DFT results

Within mTASK, In substituting for Ge in K2MgGeS4 (C2) (1 in 4) is found to have a calculated maximum gap around the Fermi energy of 4.043 eV and a calculated electronic gap between occupied and empty levels of 0.147 eV.
Within r²SCAN+rVV10, K2WO3S (P-1, No. 2) is found to have a calculated maximum gap around the Fermi energy of 3.793 eV and a calculated electronic gap between occupied and empty levels of 3.793 eV.
Within r²SCAN+D3(BJ), In7GaTe2Se6 (Pm, No. 6) is found to have a calculated maximum gap around the Fermi energy of 0.614 eV and a calculated electronic gap between occupied and empty levels of 0.614 eV.
Zn substituting for In in In2BP3 (I-4m2) (1 in 10) was studied in HSE06, where its calculated maximum gap around the Fermi energy equals 0.910 eV and its calculated electronic gap between occupied and empty levels equals 0.000 eV.
Within vdW-DF-cx, a neutral aluminum interstitial (Al_i) in yttrium gallium aluminum nitride YGa6AlN8 (P-42m, No. 111) (32-atom simulation cell) (remark: doubtful) is found to have a calculated maximum gap around the Fermi energy of 0.683 eV.
Bismuth incorporated on the antimony sublattice (BiSb) in CdSb2Se4 (C2/m, No. 12) (1 out of 12) was studied in HSE06+D3(BJ), where its calculated maximum gap around the Fermi energy equals 0.882 eV and its calculated electronic gap between occupied and empty levels equals 0.882 eV.
Measurements on undoped BiB2O4F (P32) find a band gap of 4.43 eV (powder, 295 K, UV-Vis diffuse reflectance). Indium incorporated on the boron sublattice (InB) (next to 1 F and 3 O) in BiB2O4F (P3_2, No. 145) (1 out of 6) was studied in HSE06, where its calculated maximum gap around the Fermi energy equals 4.626 eV and its calculated electronic gap between occupied and empty levels equals 4.626 eV.
Within HSE06, magnesium incorporated on the aluminum sublattice (MgAl) (site 2 of 2) in strontium aluminum telluride SrAl2Te4 (P4/nbm, No. 125) (1 out of 8) is found to have a calculated maximum gap around the Fermi energy of 2.348 eV and a calculated electronic gap between occupied and empty levels of 0.000 eV.
Hg substituting for Al in AgAlSnTe4 (I-4) (1 in 5) was studied in PBEsol, where its calculated maximum gap around the Fermi energy equals 0.333 eV and its calculated electronic gap between occupied and empty levels equals 0.000 eV.
Within HSE06, a neutral arsenic-site vacancy (VAs) in Sr4As2Te (I4_1/amd, No. 141) (28-atom simulation cell) (remark: doubtful) is found to have a calculated maximum gap around the Fermi energy of 0.792 eV, a total spin moment per cell of 0.500 μ_B and a largest local magnetic moment (spin contribution) of 0.009 μ_B.
Within GW (G0W0@r²SCAN), ordered PbSe0.25Te0.75 (Pm, No. 6) is found to have a calculated maximum gap around the Fermi energy of 0.588 eV and a calculated electronic gap between occupied and empty levels of 0.588 eV.
A neutral selenium-on-sulfur antisite defect (SeS) (next to 3 Zr) in HfZr2S4Se2 (P-3m1, No. 164) (36-atom simulation cell) was studied in HSE06+D3(BJ), where its calculated maximum gap around the Fermi energy equals 1.132 eV and its calculated electronic gap between occupied and empty levels equals 1.132 eV.
Within PBE0, Sr2AlNbO6 (Fm-3m) is found to have a calculated maximum gap around the Fermi energy of 5.341 eV and a calculated electronic gap between occupied and empty levels of 5.341 eV.
Within RS-DDH, a neutral titanium-on-lanthanum antisite defect (TiLa) in lanthanum yttrium titanium oxide LaYTiO5 (P1, No. 1) (32-atom simulation cell) is found to have a calculated maximum gap around the Fermi energy of 3.193 eV, a calculated electronic gap between occupied and empty levels of 2.251 eV, a total spin moment per cell of 1 μ_B and a largest local magnetic moment (spin contribution) of 0.703 μ_B.
Li2BeSiTe4 (I-4, No. 82) was studied in r2SCAN, where its calculated maximum gap around the Fermi energy equals 1.787 eV and its calculated electronic gap between occupied and empty levels equals 1.787 eV.
Se substituting for O in Ba2TiSnO6 (Fm-3m) (1 in 24) was studied in HSE03, where its calculated maximum gap around the Fermi energy equals 3.217 eV and its calculated electronic gap between occupied and empty levels equals 3.217 eV.
Rb substituting for K in cubic perovskite KVF3 (1 in 8) was studied in r2SCAN (remark: not the ground state), where its calculated maximum gap around the Fermi energy equals 1.671 eV and its calculated electronic gap between occupied and empty levels equals 1.671 eV.
LaSAt (R-3m) was studied in optB88-vdW, where its calculated maximum gap around the Fermi energy equals 2.245 eV and its calculated electronic gap between occupied and empty levels equals 2.245 eV.
Within HSE06, germanium incorporated on the nitrogen sublattice (GeN) in magnesium cyanamide (R-3m, No. 166) (1 out of 32) is found to have a calculated maximum gap around the Fermi energy of 1.805 eV, a calculated electronic gap between occupied and empty levels of 1.087 eV, a total spin moment per cell of 1 μ_B and a largest local magnetic moment (spin contribution) of 0.313 μ_B.
ordered Sn0.25Si0.75 (P-4m2, No. 115) was studied in HSE06@PBE, where its calculated maximum gap around the Fermi energy equals 0.719 eV and its calculated electronic gap between occupied and empty levels equals 0.719 eV.
When undoped RuP4 (r, CdP4 type, P21/c) is measured, the band gap is 0.38 eV (powder, 300 to 500 K, thermal gap, twice the resistivity activation energy, resistivity vs temperature). Within r2SCAN, germanium incorporated on the phosphorus sublattice (GeP) (next to 3 P and 1 Ru) in α-ruthenium tetraphosphide (P2_1/c, No. 14) (1 out of 24) is found to have a calculated maximum gap around the Fermi energy of 0.647 eV and a calculated electronic gap between occupied and empty levels of 0.000 eV.
Experiment gives undoped Si3N4 (amorphous) a band gap of 5.0 eV (298 K). Manganese incorporated on the silicon sublattice (MnSi) in beta-silicon nitride (1 out of 18) was studied in HSE06, where its calculated maximum gap around the Fermi energy equals 1.722 eV, its calculated electronic gap between occupied and empty levels equals 1.722 eV, its total spin moment per cell equals 3 μ_B and its largest local magnetic moment (spin contribution) equals 2.540 μ_B.
A neutral cadmium interstitial (Cd_i) in magnesium cadmium mercury telluride MgCd2HgTe4 (I-42m, No. 121) (40-atom simulation cell) was studied in WC, where its calculated maximum gap around the Fermi energy equals 0.506 eV.
A neutral cadmium interstitial (Cd_i) in cadmium magnesium zinc oxide CdMg4ZnO6 (Cm, No. 8) (36-atom simulation cell) was studied in r2SCAN, where its calculated maximum gap around the Fermi energy equals 1.294 eV and its calculated electronic gap between occupied and empty levels equals 1.283 eV.
In the lab, undoped Al2SiO5 (Pnma) shows a band gap of 9.1 eV (single crystal, XPS valence edge plus core-level electron energy loss onset). Within SCAN+rVV10, germanium incorporated on the aluminum sublattice (GeAl) (6-fold site) in sillimanite (Al2SiO5) (Pnma, No. 62) (1 out of 8) is found to have a calculated maximum gap around the Fermi energy of 2.967 eV and a calculated electronic gap between occupied and empty levels of 0.112 eV.
the cadmium tin iodide CdSn2I6 (C2/m, No. 12) was studied in LDA, where its calculated maximum gap around the Fermi energy equals 1.296 eV and its calculated electronic gap between occupied and empty levels equals 1.296 eV.
Measurements on Bi2Se3 (trigonal layered, R-3m) find a band gap of 0.2 eV (optical measurement). Bi2Se3 (R-3c) was studied in HSE06, where its calculated maximum gap around the Fermi energy equals 1.080 eV and its calculated electronic gap between occupied and empty levels equals 1.080 eV.
Measurements on Rb2CuCl2Br2 (Cmce) find an optical gap of 1.88 eV (powder, called the band gap by the source). Within PBEsol, Rb2CuCl2Br2 (P2_1/c, No. 14) is found to have a calculated maximum gap around the Fermi energy of 2.673 eV and a calculated electronic gap between occupied and empty levels of 0.000 eV.
Within HISS, Sb substituting for As in MgSiPAs (I212121) (1 in 10) is found to have a calculated maximum gap around the Fermi energy of 2.082 eV and a calculated electronic gap between occupied and empty levels of 2.082 eV.
A sheet of ordered SnS1.5Te0.5 was studied in HISS, where its calculated maximum gap around the Fermi energy equals 1.472 eV and its calculated electronic gap between occupied and empty levels equals 1.472 eV.
A neutral Mg vacancy (site 2 of 2) in Mg2ScSbO6 (R3) (40-atom cell) was studied in HSE06, where its calculated maximum gap around the Fermi energy equals 4.466 eV, its calculated electronic gap between occupied and empty levels equals 0.424 eV, its total spin moment per cell equals 2 μ_B and its largest local magnetic moment (spin contribution) equals 0.316 μ_B.
Pb6S2Se3Te (P3m1, No. 156) was studied in r2SCAN, where its calculated maximum gap around the Fermi energy equals 0.731 eV and its calculated electronic gap between occupied and empty levels equals 0.731 eV.